Calculated properties

Crystal, Space group, Case, experiment, Method, Remark, Result
SrPd₂Zn₃, "P6/mmm, No. 191", -, -, DFT-r2SCAN, "metallic, and in good metals electrons carry most of the heat", carrier thermal conductivity at 300 K according to the Wiedemann–Franz law 59 W/m·K; K/μ 2.43; longitudinal sound velocity vL 4.28 km/s; S-wave velocity VS 2.20 km/s; average elastic wave velocity vm 2.47 km/s; TD 279 K; theoretical minimum κL 0.70 W/m·K
HfRuSb, F-43m, -, -, DFT-r2SCAN, "metallic, and in good metals electrons carry most of the heat", carrier thermal conductivity at 300 K according to the Wiedemann–Franz law 14 W/m·K; K/μ 3.00; longitudinal sound velocity vL 4.55 km/s; S-wave velocity VS 2.19 km/s; average elastic wave velocity vm 2.46 km/s; TD 267 K; theoretical minimum κL 0.66 W/m·K
SrIrAl₄Si₂, "P4/mmm, No. 123", -, -, DFT-r2SCAN, "metallic, and in good metals electrons carry most of the heat", carrier thermal conductivity at 300 K according to the Wiedemann–Franz law 25 W/m·K; K/μ 1.66; longitudinal sound velocity vL 6.00 km/s; S-wave velocity VS 3.47 km/s; average elastic wave velocity vm 3.85 km/s; TD 433 K; theoretical minimum κL 1.0 W/m·K
Sc₃MgCu₂, "P4/mmm, No. 123", -, -, DFT-r2SCAN, "metallic, and in good metals electrons carry most of the heat", carrier thermal conductivity at 300 K according to the Wiedemann–Franz law 19 W/m·K; K/μ 1.73; longitudinal sound velocity vL 5.50 km/s; S-wave velocity VS 3.14 km/s; average elastic wave velocity vm 3.49 km/s; TD 389 K; theoretical minimum κL 0.92 W/m·K
Sc₂P, "P4/nmm, No. 129", -, -, DFT-r2SCAN, "metallic, and in good metals electrons carry most of the heat", carrier thermal conductivity at 300 K according to the Wiedemann–Franz law 17 W/m·K; K/μ 1.41; longitudinal sound velocity vL 7.26 km/s; S-wave velocity VS 4.39 km/s; average elastic wave velocity vm 4.85 km/s; TD 545 K; theoretical minimum κL 1.3 W/m·K
ZrCoAl5, P4/mmm, -, -, DFT-r2SCAN, "metallic, and in good metals electrons carry most of the heat", carrier thermal conductivity at 300 K according to the Wiedemann–Franz law 77 W/m·K; K/μ 1.38; longitudinal sound velocity vL 7.49 km/s; S-wave velocity VS 4.54 km/s; average elastic wave velocity vm 5.02 km/s; TD 594 K; theoretical minimum κL 1.5 W/m·K
Pt₆CuGa, "Fm3̄m, No. 225", -, -, DFT-r2SCAN, "metallic, and in good metals electrons carry most of the heat", carrier thermal conductivity at 300 K according to the Wiedemann–Franz law 21 W/m·K; K/μ 3.51; longitudinal sound velocity vL 4.26 km/s; S-wave velocity VS 1.94 km/s; average elastic wave velocity vm 2.18 km/s; TD 265 K; theoretical minimum κL 0.75 W/m·K
molybdenum hemicarbide (Mo₂C), "P3̄1m, No. 162", T/K = 300, -, DFT-r2SCAN, "metallic, and in good metals electrons carry most of the heat; the lattice part leaves out scattering by electrons, so may be too high", carrier thermal conductivity at 300 K according to the Wiedemann–Franz law 15 W/m·K; grain-interior phonon thermal conductivity parallel to a at 100 nm grain size 10 W/m·K; phonon thermal conductivity in the b direction inside one 100 nm grain 10 W/m·K; lattice thermal conductivity κL of an individual 100 nm crystallite along the c axis 9.0 W/m·K
LiRh₃, "Imm2, No. 44", -, -, DFT-r2SCAN, "metallic, and in good metals electrons carry most of the heat", carrier thermal conductivity at 300 K according to the Wiedemann–Franz law 66 W/m·K; K/μ 2.19; longitudinal sound velocity vL 5.70 km/s; S-wave velocity VS 3.04 km/s; average elastic wave velocity vm 3.39 km/s; TD 427 K; theoretical minimum κL 1.2 W/m·K
CaV2Ga4, I4/mmm, -, -, DFT-r2SCAN, "metallic, and in good metals electrons carry most of the heat", carrier thermal conductivity at 300 K according to the Wiedemann–Franz law 22 W/m·K; K/μ 1.31; longitudinal sound velocity vL 5.56 km/s; S-wave velocity VS 3.42 km/s; average elastic wave velocity vm 3.78 km/s; TD 439 K; theoretical minimum κL 1.1 W/m·K
Sc2IrZn, Fm-3m, -, -, DFT-r2SCAN, "metallic, and in good metals electrons carry most of the heat", carrier thermal conductivity at 300 K according to the Wiedemann–Franz law 42 W/m·K; K/μ 2.54; longitudinal sound velocity vL 4.84 km/s; S-wave velocity VS 2.46 km/s; average elastic wave velocity vm 2.75 km/s; TD 317 K; theoretical minimum κL 0.81 W/m·K
Sc₆Se₅, "C2/m, No. 12", -, -, DFT-r2SCAN, "metallic, and in good metals electrons carry most of the heat", carrier thermal conductivity at 300 K according to the Wiedemann–Franz law 6.3 W/m·K; K/μ 2.05; longitudinal sound velocity vL 5.22 km/s; S-wave velocity VS 2.84 km/s; average elastic wave velocity vm 3.16 km/s; TD 340 K; theoretical minimum κL 0.79 W/m·K
LaMg₄Ga₃, "P4/mmm, No. 123", -, -, DFT-r2SCAN, "metallic, and in good metals electrons carry most of the heat", carrier thermal conductivity at 300 K according to the Wiedemann–Franz law 48 W/m·K; K/μ 1.39; longitudinal sound velocity vL 5.09 km/s; S-wave velocity VS 3.09 km/s; average elastic wave velocity vm 3.41 km/s; TD 360 K; theoretical minimum κL 0.79 W/m·K
SrPd2As2, I4/mmm, -, "Debye temperature 298 K (ThCr2Si2-type, collapsed tetragonal, single crystal, calorimetric, low-temperature heat capacity)", DFT-r2SCAN, "metallic, and in good metals electrons carry most of the heat", carrier thermal conductivity at 300 K according to the Wiedemann–Franz law 24 W/m·K; K/μ 3.30; longitudinal sound velocity vL 3.95 km/s; S-wave velocity VS 1.84 km/s; average elastic wave velocity vm 2.07 km/s; TD 223 K; theoretical minimum κL 0.56 W/m·K
La2PtAuAl6, P4mm, -, -, DFT-r2SCAN, "metallic, and in good metals electrons carry most of the heat", carrier thermal conductivity at 300 K according to the Wiedemann–Franz law 28 W/m·K; K/μ 1.85; longitudinal sound velocity vL 4.93 km/s; S-wave velocity VS 2.76 km/s; average elastic wave velocity vm 3.08 km/s; TD 334 K; theoretical minimum κL 0.77 W/m·K
HfNbGaC, "P3̄m1, No. 164", -, -, DFT-r2SCAN, "metallic, and in good metals electrons carry most of the heat", carrier thermal conductivity at 300 K according to the Wiedemann–Franz law 18 W/m·K; K/μ 1.45; longitudinal sound velocity vL 5.78 km/s; S-wave velocity VS 3.46 km/s; average elastic wave velocity vm 3.83 km/s; TD 459 K; theoretical minimum κL 1.1 W/m·K
WMo₃, "R3̄m, No. 166", -, -, DFT-r2SCAN, "metallic, and in good metals electrons carry most of the heat", carrier thermal conductivity at 300 K according to the Wiedemann–Franz law 130 W/m·K; K/μ 2.11; longitudinal sound velocity vL 6.11 km/s; S-wave velocity VS 3.29 km/s; average elastic wave velocity vm 3.68 km/s; TD 437 K; theoretical minimum κL 1.1 W/m·K
BaPtGa3, I4mm, -, -, DFT-r2SCAN, "metallic, and in good metals electrons carry most of the heat", carrier thermal conductivity at 300 K according to the Wiedemann–Franz law 29 W/m·K; K/μ 2.21; longitudinal sound velocity vL 3.72 km/s; S-wave velocity VS 1.97 km/s; average elastic wave velocity vm 2.21 km/s; TD 235 K; theoretical minimum κL 0.55 W/m·K
TiCuGe, I4/mmm, -, -, DFT-r2SCAN, "metallic, and in good metals electrons carry most of the heat", carrier thermal conductivity at 300 K according to the Wiedemann–Franz law 56 W/m·K; K/μ 1.77; longitudinal sound velocity vL 6.02 km/s; S-wave velocity VS 3.42 km/s; average elastic wave velocity vm 3.80 km/s; TD 465 K; theoretical minimum κL 1.2 W/m·K
Sr2ZnAl, R3m, -, -, r²SCAN+rVV10, "metallic, and in good metals electrons carry most of the heat", electronic thermal conductivity at 300 K from the Wiedemann–Franz law (r2SCAN) 19 W/m·K; K/μ 1.77; longitudinal sound velocity vL 3.46 km/s; S-wave velocity VS 1.97 km/s; average elastic wave velocity vm 2.19 km/s; TD 199 K; theoretical minimum κL 0.38 W/m·K
HoRu₃B₂, "P6/mmm, No. 191", -, -, DFT-r2SCAN, "metallic, and in good metals electrons carry most of the heat", carrier thermal conductivity at 300 K according to the Wiedemann–Franz law 18 W/m·K; K/μ 2.14; longitudinal sound velocity vL 6.11 km/s; S-wave velocity VS 3.28 km/s; average elastic wave velocity vm 3.66 km/s; TD 464 K; theoretical minimum κL 1.3 W/m·K
Sc₈N₅, "R3̄m, No. 166", -, -, DFT-r2SCAN, "metallic, and in good metals electrons carry most of the heat", carrier thermal conductivity at 300 K according to the Wiedemann–Franz law 21 W/m·K; K/μ 1.77; longitudinal sound velocity vL 7.56 km/s; S-wave velocity VS 4.29 km/s; average elastic wave velocity vm 4.77 km/s; TD 582 K; theoretical minimum κL 1.5 W/m·K
Sc4Rh7Ge6, Im-3m, -, -, DFT-r2SCAN, "metallic, and in good metals electrons carry most of the heat", carrier thermal conductivity at 300 K according to the Wiedemann–Franz law 17 W/m·K; K/μ 1.78; longitudinal sound velocity vL 5.91 km/s; S-wave velocity VS 3.35 km/s; average elastic wave velocity vm 3.73 km/s; TD 442 K; theoretical minimum κL 1.1 W/m·K
ZrTe₄, "P4/mcc, No. 124", -, -, DFT-r2SCAN, "without scattering by electrons; metallic, and in good metals electrons carry most of the heat; the lattice part leaves out scattering by electrons, so may be too high", "carrier thermal conductivity at 300 K according to the Wiedemann–Franz law 8.10 W/m·K; lattice thermal conductivity along the a axis at 300 K from the Boltzmann transport equation with r2SCAN 3.28 W/m·K; r2SCAN lattice thermal conductivity κL in the b direction at 300 K from the phonon Boltzmann equation 3.28 W/m·K; κph ∥ c (300 K, BTE, r2SCAN) 5.31 W/m·K; Tr(κL)/3 of the isotopically pure material at 300 K (BTE, r2SCAN functional) 4.02 W/m·K; largest eigenvalue of κ_lat (r2SCAN, phonon BTE, T = 300 K) 5.31 W/m·K"